First-principles data

We ran HSE06 hybrid DFT on scheelite-type CaMoO4 (I41/a) (remark: doubtful: it includes the strain energy of another functional's geometry) and found that its formation energy from the elements is -2.54 eV/atom. Measurements on it find a formation enthalpy of -1545 kJ/mol (298.15 K, solution calorimetry and solubility).
We ran MACE-MPA-0 (machine-learned potential) on orthorhombic Ti₂WAl₅ (Pmm2) (remark: without LO-TO splitting) and found that its highest-frequency Γ mode without LO–TO splitting is 354 1/cm.
We ran HSE06 hybrid DFT on Sr2IrNbO6 (Fm-3m) and found that its calculated E_g is 3.06 eV.
When Sr2LaIn2Sb4 (C2/m) is calculated with r²SCAN+rVV10, the reflectance at 450 nm is 47 %, the reflectance at 550 nm is 41 %, the reflectance at 633 nm is 41 % and the reflectance at 650 nm is 41 %.
When trigonal KCeCoF₆ (P3̄1c) is calculated with r²SCAN+U, the number of electrons in occupied 3d states per Co atom is 7.1, the normalized first moment of the occupied Co 3d projected density of states about the VBM is -4.00 eV, the number of electrons in occupied 2p states per F atom is 5.6 and the normalized first moment of the occupied F 2p projected density of states about the VBM is -5.38 eV.
We ran r2SCAN meta-GGA on cubic ZrRuPtIn (F4̄3m) and found that its plasma frequency ω_p is 3.80 eV, its RMS Fermi velocity is 5.03 ×10⁵ m/s and its ρλ is 17.8 ×10⁻¹⁶ Ω m².
We ran r2SCAN meta-GGA on the (100) surface of tetragonal Mn₁₃Si₃ (P4mm) (outermost layer half a plane of Mn₂Si₂, subsurface 4 Mn) and found that its γ_avg is 1.89 J m-2 and its azimuthally averaged mean surface stress (tensile > 0) is 0.5 N/m.
When triclinic KAlAs₂O₇ (P1̄) (at 300 kelvin) is calculated with r2SCAN meta-GGA, the phonon frequency at which cumulative κ_lat reaches 50% of the total is 96 1/cm and the phonon frequency at which cumulative κ_lat reaches 90% of the total is 383 1/cm.
We ran r2SCAN meta-GGA on MgPd3B (C2) and found that its mean imaginary part of the interband dielectric function from 800 to 2500 nm is 39.
We ran r²SCAN+rVV10 on rhombohedral NaSmTe₂ (R3̄m) (remark: 4f levels left out) and found that its energy above the convex hull is 0.0 meV per atom, its density is 5.54 g/cm³ and its SOC-corrected formation energy is -1.566 eV/atom.
When tetragonal Pd₉AgBi₂ (P4/mmm) is calculated with r2SCAN meta-GGA, the plasma frequency ω_p is 2.73 eV, the RMS Fermi velocity is 2.85 ×10⁵ m/s, the ρλ is 22.5 ×10⁻¹⁶ Ω m², the smallest principal plasma frequency is 2.65 eV, the highest plasma frequency ω_p in any direction is 2.77 eV and the ρ_0λ along the best axis is 21.8 ×10⁻¹⁶ Ω m².
When tetragonal Ti₂ZnIn (P4/mmm) is calculated with r2SCAN meta-GGA, the calculated E_g is 0.00 eV.